Simulation summary

Task: estimate the DFT (r2SCAN) result for ZrTeO5 in C2/c.
Answer: mean atomic volume 12.7 Å^3/atom

Q: What does r2SCAN+rVV10 give for orthorhombic Ag3NbTe2Se2 in Cmm2?
A: The mean atomic volume is 30.2 Å^3/atom.

Q: What does DFT (r2SCAN) give for cubic Hf3AlC in Pm-3m?
A: The mean atomic volume is 17.6 Å^3/atom.

Q: What does DFT (PBEsol) give for rhombohedral CaCN2 in R-3m?
A: The mean atomic volume is 14.3 Å^3/atom.
In the lab, it shows a volume of 14.54 Å³/atom (diffraction).

Task: estimate the MACE-MPA-0 (machine-learned potential) result for YFeGe in P4/nmm (remark: doubtful: it relaxed to a cell whose proportions differ from the given one's by over 8%).
Answer: mean atomic volume 18.4 Å^3/atom

Q: What does DFT (r2SCAN) give for rhombohedral Ta3C2 in R-3m?
A: The mean atomic volume is 12.7 Å^3/atom.

Q: What does r2SCAN+rVV10 give for triclinic C15H16ClN3O4 in P-1?
A: The mean atomic volume is 9.5 Å^3/atom.

Q: What does DFT (PBEsol) give for rhombohedral Be3Cd2Zn2S7 in R3m?
A: The mean atomic volume is 18.4 Å^3/atom.